Computed values

DFT-r2SCAN run on monoclinic Pd6SnSr2 (C2/m, #12) finished: G = 32.5 GPa, modulus of elasticity = 87.7 GPa, Poisson ratio = 0.35, ρ = 8.54 g/cm^3, bulk modulus B = 96.4 GPa, Ranganathan–Ostoja-Starzewski anisotropy index = 0.34
DFT-PBEsol run on Ir5Ge7 (I4mm) finished: electronic DOS in a window of about ±0.4 eV centered on the Fermi energy = 0.388 states/eV per atom
r2SCAN+D3(BJ) run on rhombohedral AuLaSTe (R-3m, #166) finished: unit-cell edge length a = 4.659 angstrom, c-axis lattice parameter = 35.90 angstrom, ρ = 7.317 g/cm^3, ⟨dNN⟩ = 2.761 angstrom
DFT-HSE06 run on β-LiSn (I41/amd), (001) surface, 10.7 Å film finished: calculated band-gap energy = 0.00 eV [expt.: bulk LiSn (P2/m): band gap 0 eV (metallic, no gap)]
DFT-r2SCAN run on monoclinic BrMnS2Sb (C2/m, #12), ε_biax = -3% in the (001) plane finished: average volume per atom = 22.7 Å^3/atom [expt.: unstrained BrMnS2Sb (C2/m): volume 23.38 Å³/atom (diffraction)]
DFT-r2SCAN run on tetragonal Lu2Ru3Si5 (P4/mnc, #128) finished: main component Vzz of the EFG tensor at Lu = 12.8 ×10²¹ V/m², EFG asymmetry parameter η at the Lu site = 0.32, magnitude of e²qQ/h at the Lu site = 1083 MHz, highest nuclear quadrupole resonance frequency of lutetium = 230 MHz
DFT-PBEsol run on hexagonal CsLa2NaO4 (P-6m2, #187) finished: E_f = -2.67 eV/atom
DFT-r2SCAN run on Sr2AlSi (Amm2) finished: Re εr at 633 nm wavelength = 2.2, Im(ε) at 633 nm = 16
r2SCAN0 run on hexagonal AuEuSb (P63/mmc, #194) finished: net magnetic moment μ = 2.33 Bohr magnetons per atom [expt.: saturation moment per atom 2.273 μB (single crystal, in a saturating field, in the basal plane, Isothermal magnetization at 2 K)]
r2SCAN+rVV10 run on BaGeSe2 (Pmc21), at 300 K finished: lattice component of thermal conductivity (κl) = 1.9 W/m-K, κ_lat without phonon-isotope scattering = 1.9 W/m-K, lattice thermal conductivity of a polycrystal with 100 nm grains = 1.5 W/m-K, lattice thermal diffusivity αL = 1.4 mm²/s, CV/V = 1.39 MJ/(m³ K), anharmonic phonon linewidth as a percentage of phonon frequency (weighted by heat capacity) = 2.4
DFT-r2SCAN run on rhombohedral CGePb2 (R3m, #160), uniaxial strain ε = +1.5% along [0001] finished: average transverse strain = -0.389 %
DFT-r2SCAN run on monoclinic Ba6O5Se (C2/m, #12) finished: electron occupation of the 5p subshell per barium atom = 6.0, occupied Ba 5p band center relative to the valence band maximum = -11.31 eV, electron occupation of the 2p subshell per oxygen atom = 5.4, occupied O 2p band center relative to the valence band maximum = -0.92 eV, electron occupation of the 4p subshell per selenium atom = 5.5, occupied Se 4p band center relative to the valence band maximum = -0.79 eV
r2SCAN+rVV10 run on orthorhombic Ag2Br2ClNa (Cmc21, #36) finished: calculated minimum direct energy gap = 2.30 eV
r2SCAN+SOC run on orthorhombic iron diselenide, free carriers (electrons) (remark: The undoped crystal's own electrons and holes change the coefficient by 10 μV/K or more up to 10¹⁸ per cm³ at 600 K and up to 10¹⁹ at 900 K, and the second set's often at heavier doping and lower temperature too. Those values hang on the gap, and on giving electrons and holes the same relaxation time. r2SCAN usually makes a gap too narrow) finished: Seebeck coefficient at 600 K and a carrier concentration of 1e+18 cm⁻³ = -729 μV K⁻¹, Seebeck coefficient at 600 K and a carrier concentration of 1e+19 cm⁻³ = -578 μV K⁻¹, Seebeck coefficient at 600 K and a carrier concentration of 1e+20 cm⁻³ = -383 μV K⁻¹, Seebeck coefficient at 600 K and a carrier concentration of 1e+21 cm⁻³ = -209 μV K⁻¹
r2SCAN+rVV10 run on monoclinic AlAu (P21/m, #11), uniaxial strain ε = +1.5% along [001] finished: electronic DOS in a window of about ±0.2 eV centered on the Fermi energy = 0.222 states/eV per atom
DFT-r2SCAN run on cubic Ba2InO6Ru (Fm-3m, #225) finished: Curie-Weiss temperature θCW = -153 K
DFT-r2SCAN run on tetragonal Ag3RhSn4Sr2 (P-4m2, #115) finished: Re εr at 633 nm wavelength = -8.2, Im(ε) at 633 nm = 8.3
DFT-r2SCAN run on monoclinic Mg2MoO7Se (P21, #4), temp. 600 K finished: phonon frequency at which cumulative κ_lat reaches 50% of the total = 49 cm^-1, phonon frequency at which cumulative κ_lat reaches 90% of the total = 322 cm^-1
DFT-r2SCAN run on C40 tantalum disilicide finished: main component Vzz of the EFG tensor at Ta = 7.00 ×10²¹ V/m², EFG asymmetry parameter η at the Ta site = 0.78, magnitude of e²qQ/h at the Ta site = 536 MHz, highest nuclear quadrupole resonance frequency of tantalum = 107 MHz, main component Vzz of the EFG tensor at Si = -2.67 ×10²¹ V/m², EFG asymmetry parameter η at the Si site = 0.49
r2SCAN+rVV10 run on KNO3 (11-20) on top of Ga2AsP (100) [zincblende (110)] finished: interface separation energy = 0.343 J/m^2, shortest nearest-neighbor distance across the interface = 2.13 angstrom, interfacial dipole shift = -1.49 eV
HSE06+SOC run on Ba3MgSi2O8 (P-3), holes (remark: The holes are so heavy that they may hop rather than move in bands, which the calculation assumes) finished: maximum power factor divided by relaxation time at room temperature = 9.0 ×10¹⁰ W/(m K² s), maximum power factor divided by relaxation time at 600 K = 14 ×10¹⁰ W/(m K² s), maximum power factor divided by relaxation time at 900 K = 17 ×10¹⁰ W/(m K² s)
r2SCAN+rVV10 run on monoclinic CsKS2SeSn (C2/m, #12) finished: C46 = -0.9 GPa
DFT-r2SCAN run on orthorhombic Al4GaP5 (Imm2, #44) finished: maximum thickness-shear electromechanical coupling coefficient k² = 0.0 %, maximum e31,f of a clamped film = 0.02 C/m2, (e31,f²/ε)_max = 0 GPa
DFT-r2SCAN run on tetragonal IrRhV2 (P4/mmm, #123) finished: average volume per atom = 13.5 Å^3/atom
r2SCAN shifted to the HSE06 gap+SOC run on orthorhombic Br5Cs2FPb2 (Amm2, #38) finished: n(0) = 2.10, ion-clamped dielectric constant = 4.39, n(589 nm) = 2.32, long-wavelength Δn = 0.284, refractive-index anisotropy at 589 nm = 0.466, photon energy at which the direct absorption coefficient reaches 1 μm⁻¹ = 1.80 eV
DFT-r2SCAN run on CaYGa (Cmcm) finished: E_f = -0.45 eV/atom
DFT-r2SCAN run on orthorhombic CrMn2Si6 (C222, #21) finished: m*_DOS (electrons) = 5.2 m_0, conduction-band effective DOS at room temperature = 2.9e+20 cm⁻³, energy distance to the next-lowest conduction band with the same spin orientation = 0.15 eV, effective mass (holes) = 2.1 m_0, valence band DOS mass = 6.9 m_0, effective density of states in the valence band at room temperature = 4.5e+20 cm⁻³
DFT-r2SCAN run on orthorhombic In2N3Sc (Cmc21, #36) finished: net magnetic moment μ = 0.00 Bohr magnetons per atom
r2SCAN+rVV10 run on monoclinic CsTe8Ti5 (C2/m, #12) finished: μ_0M_s = 0.091 T, spin polarization of the density of states at the Fermi level = 87 %
r2SCAN+rVV10 run on orthorhombic At2SnSr3 (Immm, #71) finished: energy above the ground-state hull = 7 meV per atom, ρ = 5.31 g/cm^3, SOC-corrected formation energy = -1.137 eV/atom
r2SCAN+U run on orthorhombic nickel(II) chromate (NiCrO4) (Cmcm, #63) finished: G = 53.8 GPa, modulus of elasticity = 133 GPa, Poisson ratio = 0.24, ρ = 4.19 g/cm^3, bulk modulus B = 78.9 GPa, Ranganathan–Ostoja-Starzewski anisotropy index = 0.38
r2SCAN+rVV10 shifted to the HSE06 gap run on monoclinic Cs3Pb2S6U (C2/m, #12) finished: calculated energy difference ΔE (absorption onset minus band gap) = 0.48 eV, photon energy at which the direct absorption coefficient reaches 10 μm⁻¹ = 3.12 eV, direct contribution to the absorption coefficient at 589 nm = 0.00 per μm, photovoltaic efficiency limit of a 0.5 μm film from direct optical transitions = 7.4 %